r2SCAN meta-GGA predicts that tetragonal Ba3SiO5 (I4/mcm) has a static bulk modulus of 83 GPa, a modulus of hydrostatic compression at a temperature of 0 K of 81 GPa, a modulus of hydrostatic compression at a temperature of 300 K of 77 GPa, a Cp(300 K) of 187.2 J/(mol K) and a mass-specific heat capacity at 300 K of 0.361 J/g·K.
r2SCAN meta-GGA gives tetragonal Sc4CuAl3 intermetallic (P4/mmm) an E above hull of 27 meV atom⁻¹, a cohesive energy (E_coh) of 4.27 eV atom⁻¹, an electronic density of states at the Fermi level N(EF) of 0.58 per eV per atom, an unenhanced Sommerfeld coefficient γ of 11.04 mJ/(mol K²) and a theoretical density of 3.59 g cm⁻³.
r2SCAN meta-GGA predicts that tetragonal Ti2CoIr intermetallic (P4/mmm) has an E above hull of 14 meV atom⁻¹, a cohesive energy (E_coh) of 6.02 eV atom⁻¹, an electronic density of states at the Fermi level N(EF) of 0.58 per eV per atom, an unenhanced Sommerfeld coefficient γ of 5.48 mJ/(mol K²), a theoretical density of 10.1 g cm⁻³ and a formation energy E_f calculated with spin–orbit coupling (SOC) of -0.720 eV atom⁻¹.
PBEsol+DMFT gives orthorhombic IrRh2Al4 intermetallic (Cmmm) a Sommerfeld parameter γ of 6.594 mJ/(mol K²).
PBEsol+DMFT gives tetragonal Hf2Ir2Co2InGa (P-4m2) a Sommerfeld parameter γ of 24.184 mJ/(mol K²).
PBEsol+DMFT gives TiNbSn2As2 (P4mm) (+1.5% biaxial strain in the (001) plane) a Sommerfeld parameter γ of 4.884 mJ/(mol K²).
r2SCAN meta-GGA gives orthorhombic Ag3Sn intermetallic (Cmcm) an E above hull of 18 meV atom⁻¹, a cohesive energy (E_coh) of 2.95 eV atom⁻¹, an electronic density of states at the Fermi level N(EF) of 0.25 per eV per atom, an unenhanced Sommerfeld coefficient γ of 2.32 mJ/(mol K²), a theoretical density of 9.75 g cm⁻³ and a formation energy E_f calculated with spin–orbit coupling (SOC) of 0.021 eV atom⁻¹. In the lab, Ag3Sn (Cu3Ti type (oP8), Pmmn) shows a density of 9.93 g/cm³. In the lab, Ag3Sn (Pmmn) shows a formation enthalpy of -18.8 kJ/mol (extrapolated from measurements at 327 to 427 K, at 298 K, by electromotive force measurements).
r2SCAN meta-GGA gives Tl3BS3 (P21/m) a vibrational entropy at 50 K of 91.0 J/(mol K), a vibrational entropy at 100 K of 164.5 J/(mol K), a vibrational entropy at 200 K of 256.2 J/(mol K), a vibrational entropy at 298 K of 315.7 J/(mol K), a vibrational entropy at 600 K of 429.1 J/(mol K) and a vibrational entropy at 1000 K of 515.9 J/(mol K).
r2SCAN meta-GGA gives tetragonal Nb4Ru5Ir4 intermetallic (I4/m) an E above hull of 89 meV atom⁻¹, a cohesive energy (E_coh) of 6.96 eV atom⁻¹, an electronic density of states at the Fermi level N(EF) of 0.61 per eV per atom, an unenhanced Sommerfeld coefficient γ of 18.7 mJ/(mol K²), a theoretical density of 14.01 g cm⁻³ and a formation energy E_f calculated with spin–orbit coupling (SOC) of -0.368 eV atom⁻¹.
r2SCAN meta-GGA gives trigonal ordered Ge0.75Si0.25O2 (P3_221) a mean atomic volume Vat (T = 300 K) of 13.48 Å^3/atom, a theoretical density at a temperature of 300 K of 3.84 g cm⁻³, a static bulk modulus of 42 GPa, a modulus of hydrostatic compression at a temperature of 0 K of 41 GPa, a modulus of hydrostatic compression at a temperature of 300 K of 40 GPa and a Cp(300 K) of 50.4 J/(mol K).
PBEsol+DMFT gives 2H-VS2 a Sommerfeld parameter γ of 11.865 mJ/(mol K²).
PBEsol+DMFT gives tetragonal Zr2CrAu intermetallic (P4/mmm) a Sommerfeld parameter γ of 11.868 mJ/(mol K²).
PBEsol+DMFT predicts that monoclinic TaTi2Se6 (tantalum titanium selenide) (C2/m) (biaxially strained by -3.6% in the (001) plane) has a Sommerfeld parameter γ of 10.998 mJ/(mol K²).
r2SCAN meta-GGA predicts that orthorhombic Cu7Ag intermetallic (Pmmm) has an E above hull of 50 meV atom⁻¹, a cohesive energy (E_coh) of 3.72 eV atom⁻¹, an electronic density of states at the Fermi level N(EF) of 0.27 per eV per atom, an unenhanced Sommerfeld coefficient γ of 5.12 mJ/(mol K²) and a theoretical density of 9.39 g cm⁻³.
r2SCAN+rVV10 gives orthorhombic Zn(H2PO2)2 (Pmma) a molar heat capacity at constant volume at 50 K of 33 J/(mol K), a molar heat capacity at constant volume at 100 K of 74 J/(mol K), a molar heat capacity at constant volume at 200 K of 117 J/(mol K), a molar heat capacity at constant volume at 298 K of 145 J/(mol K), a molar heat capacity at constant volume at 600 K of 202 J/(mol K) and a molar heat capacity at constant volume at 1000 K of 236 J/(mol K).
r2SCAN meta-GGA gives tetragonal Sr2YRh4Sn3 intermetallic (P-4m2) an E above hull of 19 meV atom⁻¹, a cohesive energy (E_coh) of 4.66 eV atom⁻¹, an electronic density of states at the Fermi level N(EF) of 0.48 per eV per atom, an unenhanced Sommerfeld coefficient γ of 11.2 mJ/(mol K²), a theoretical density of 7.50 g cm⁻³ and a formation energy E_f calculated with spin–orbit coupling (SOC) of -0.729 eV atom⁻¹.